orthorhombic CuPtLa₂Si₄ (space group Amm2) by r²SCAN -> bulk modulus K 110 GPa
Pd3S (space group Cmcm) by r²SCAN -> ΔEf -0.27 eV/atom
monoclinic ZrCrCuS₄ (space group P2/m) by r²SCAN -> ΔEf -1.17 eV/atom
rhombohedral magnesium sulfide (space group R3m), at 600 K by r²SCAN -> median mean free path of heat-carrying phonons 25 nm, median group velocity of heat-carrying phonons 3.3 km/s, median lifetime of heat-carrying phonons 6.6 ps
cubic IrNiHf₂ (space group Fm3̄m) by r2SCAN-L -> mean density of states in a window of roughly ±0.2 eV centred on EF 0.810 states/eV per atom
monoclinic AsTeSe(512̄) surface (space group C2/m) by r2SCAN+rVV10 -> surface energy per unit area 0.26 J/m²
Mo4O4(PO4)5 (space group Cc) by r2SCAN+U -> Mo 4d orbital occupancy per atom 3.4, barycentre of the filled part of the Mo 4d band referenced to the valence band edge Ev -5.37 eV, P 3p orbital occupancy per atom 1.0, barycentre of the filled part of the P 3p band referenced to the valence band edge Ev -6.31 eV, O 2p orbital occupancy per atom 4.9, barycentre of the filled part of the O 2p band referenced to the valence band edge Ev -4.00 eV
cotunnite-type MnF2 (space group Pnma) by r2SCAN+U (remark: without LO-TO splitting) -> highest Γ-point phonon frequency 437 1/cm [expt.: MnF2 (P42/mnm): highest zone-centre phonon = 476 cm⁻¹ (polarized Raman scattering at room temperature)]
orthorhombic Pt₃ZrSc₂ (space group Cmmm) by r²SCAN -> Sc 3d orbital occupancy per atom 1.8, barycentre of the filled part of the Sc 3d band referenced to the Fermi energy -3.04 eV, Zr 4d orbital occupancy per atom 3.0, barycentre of the filled part of the Zr 4d band referenced to the Fermi energy -3.29 eV, Pt 5d orbital occupancy per atom 9.0, barycentre of the filled part of the Pt 5d band referenced to the Fermi energy -3.92 eV
SmMoO4F (space group P21/c) by r²SCAN -> one-dimensional r.m.s. amplitude of vibration of samarium atoms at 0 K 0.033 Å, one-dimensional r.m.s. amplitude of vibration of molybdenum atoms at 0 K 0.035 Å, one-dimensional r.m.s. amplitude of vibration of oxygen atoms at 0 K 0.063 Å, one-dimensional r.m.s. amplitude of vibration of fluorine atoms at 0 K 0.065 Å
hexagonal rubidium magnesium fluoride, Fᵢ defect by r2SCAN with HSE06 band edges -> zero-phonon line for electron capture in charge state 0 5.99 eV, relaxation energy for electron capture in charge state 0 2.18 eV, mean phonon energy ħω for electron capture at q = 0 55 meV, lower limit on the Huang–Rhys factor for electron capture by a center of charge 0 39.9, PL peak position for radiative electron capture by the 0 charge state 3.81 eV
BiAlGe6O16 (space group Pmmn) by r²SCAN -> atomic volume 9.8 Å³/atom
rhombohedral PaRbAs₂O₆ (space group R3̄) by r²SCAN -> size of the O NMR quadrupolar coupling CQ 5.65 MHz, O NQR frequency ν_NQR (highest line) 1.69 MHz
tetragonal Zn₈Mn (space group I4/mmm) by r²SCAN -> ΔEf -0.02 eV/atom
wurtzite zinc oxide, (V(Zn)–V(Zn)) defect complex by HSE06 -> Eb for V(Zn)²⁻ + V(Zn)⁻ ⇌ (V(Zn)-V(Zn))³⁻ (positive if bound) -0.05 eV
trigonal Ti₂Se₅ (space group P3̄m1) by r2SCAN+rVV10 -> density ρ 5.20 g/cm³, ΔE vs. competing phases 33 meV atom⁻¹, cohesive energy Ec 4.42 eV/atom, density of states at the Fermi level 0.20 per eV per atom